Calculations on IrSbS (space group Pca21) with HSE06 yield a calculated band gap E_g of 1.81 eV.
In the lab, Ca3V2O8 (R3c) shows a band gap of 3.55 eV (powder, UV-vis diffuse reflectance). Calculations on orthorhombic Ca3V2O8 (tricalcium divanadate) (space group #64) with HSE06 yield a calculated band gap E_g of 5.36 eV.